Computed values

formula	symmetry	observed	functional	theoretical direct gap Eg^dir [eV]
Zr2N2S	P-3m1	-	r2SCAN+rVV10	1.95
SrLi₂GeS₄	I4̄2m	band gap = 3.75 eV (powder, optical absorption edge)	hybrid DFT (HSE06)	3.24
pyrite-type SnO₂	-	SnO2 (P42/mnm): band gap = 3.5 eV (approximate)	hybrid DFT (HSE06)	2.68
MgSrPF	P4/nmm	-	hybrid DFT (HSE06)	2.47